Calculated properties

formula  symmetry  case  functional  remark  result  experiment
H$_{3}$Sc$_{2}$  P$\bar{4}$m2  -  PBEsol  -  ΔE$_{f}$ -0.66 eV per atom  -
BrGaO  Pmmn  -  HSE06  -  theoretical E$_{g}$ 3.88 eV  -
ClIrO$_{2}$  Cmcm  -  r2SCAN, from the optical spectrum  -  conduction-electron plasma energy 4.21 eV  -
MoSeTe  Pm  +1.5% uniaxial strain along [001], other dimensions held  rev-vdW-DF2  -  strain energy E$_{s}$ 0.539 meV atom⁻¹; tension-positive uniaxial stress 0.613 GPa  -
ordered In$_{0.5}$Ga$_{0.5}$N  P$\bar{4}$m2  (110) in-plane biaxial strain of +2%  PBEsol  -  Voigt–Reuss–Hill shear modulus 72.56 GPa; VRH Young's modulus 187.0 GPa; strain energy E$_{s}$ 5.842 meV atom⁻¹; avg. in-plane stress (+ = tension) 3.475 GPa; Poisson's ratio (Voigt–Reuss–Hill average) 0.289; polycrystalline longitudinal sound velocity 6.118 km s⁻¹  -
CoFe$_{2}$Ni  I$\bar{4}$m2  -  PBEsol  -  lattice parameter a 3.469 Å; lattice parameter c 7.212 Å; density 8.776 g/cm^3; average distance from each atom to its closest neighbor 2.453 Å; shortest interatomic distance 2.453 Å  -
CaO$_{4}$S  I4$_{1}$/a  -  PBE  -  magnetic moment per atom 0.00 Bohr magnetons per atom  -
InO$_{6}$RuSr$_{2}$  P2$_{1}$/c  -  HSE06  -  theoretical E$_{g}$ 2.63 eV  -
B$_{2}$FeO$_{4}$  I$\bar{4}$  -  r2SCAN+U  -  density 3.94 g/cm^3  -
white tin (Sn)  -  -  PBE+D3(BJ)  -  cell volume per atom 27.7 A^3/atom  volume 27.05 Å³/atom (diffraction)
Al3PS3  Pm  -  r²SCAN  -  clamped-ion permittivity ε$_{∞}$ computed with the r2SCAN functional 5.25  -
BH$_{5}$Mg  I$\bar{4}$  -  r²SCAN  -  ΔE$_{f}$ -0.21 eV per atom  -
IO$_{4}$PTh  P2$_{1}$/c  -  r2SCAN+rVV10  -  density 5.54 g/cm^3; energy relative to the most stable decomposition products -18 meV atom⁻¹; energy of cohesion 6.15 eV per atom  -
In3STe2  P-3m1  on the lattice of Pb3STe2  PBEsol  -  electronic density of states near the Fermi level (within about 0.2 eV) 0.486 states/eV per atom  -
B1 ClRb  -  external pressure of 2 GPa  PBE  -  theoretical direct gap E$_{g}$,dir 5.177 eV  ClRb (Fm-3m) at ambient pressure: band gap 8.3 eV
LaB3O6  P21  -  r²SCAN  -  density 4.95 g/cm^3; energy relative to the most stable decomposition products 15 meV atom⁻¹; energy of cohesion 6.92 eV per atom  LaB3O6 (C2/c): density 4.2 g/cm³ (single crystal, X-ray density, X-ray diffraction)
TiNbC2  P4/nmm  2 + 2 superlattice  PBEsol  -  cell volume per atom 10.5 A^3/atom  -
Ca$_{2}$N$_{3}$V  C2/c  -  r²SCAN  -  ΔE$_{f}$ -1.41 eV per atom  -
Ni$_{2}$O$_{7}$V$_{2}$  P$\bar{3}$1m  -  PBEsol, harmonic  -  minimum PBEsol ω$_{opt}$ at Γ (< 0 if imaginary) 171 1/cm; GGA-PBEsol frequency of the top Gamma-point phonon excluding the LO shift 841 1/cm; lowest cell-doubling zone-boundary phonon frequency from PBEsol (imaginary frequencies given as negative) 44 1/cm; PBEsol minimum phonon frequency ω$_{min}$ (negative if imaginary, otherwise set to 0) 0 1/cm; maximum lattice vibrational frequency at the PBEsol level 995 1/cm; centroid of the PBEsol phonon density of states 390 1/cm  -
Ga$_{3}$Mn$_{5}$Ni  C2/m  -  PBE  -  density 7.75 g/cm^3; energy relative to the most stable decomposition products 65 meV atom⁻¹; energy of cohesion 3.67 eV per atom; density of states at the Fermi level 0.80 per eV per atom  -
La$_{2}$O$_{4}$Sr  R$\bar{3}$m  -  r²SCAN  -  density 6.04 g/cm^3; energy relative to the most stable decomposition products 22 meV atom⁻¹; energy of cohesion 6.46 eV per atom  -
vacancy-ordered double perovskite Br$_{6}$Cs$_{2}$Pd(111) surface  Fm$\bar{3}$m  against: TiO2  HSE06, with the vacuum from r2SCAN+rVV10  -  surface ionization energy (HSE06) 6.75 eV; surface electron affinity χ calculated with HSE06 5.27 eV  -
CaEu3Cl4F4  P4mm  -  r²SCAN  the magnetic order is undecided  maximum local magnetic moment 6.77 Bohr magnetons; volume magnetization μ$_{0M}$ 1.08 T; energy of the lowest non-ferromagnetic order relative to the ferromagnetic state 0.0 meV per magnetic atom  -
Au$_{2}$LuTh  Amm2  -  r²SCAN  -  ΔE$_{f}$ -0.80 eV per atom  -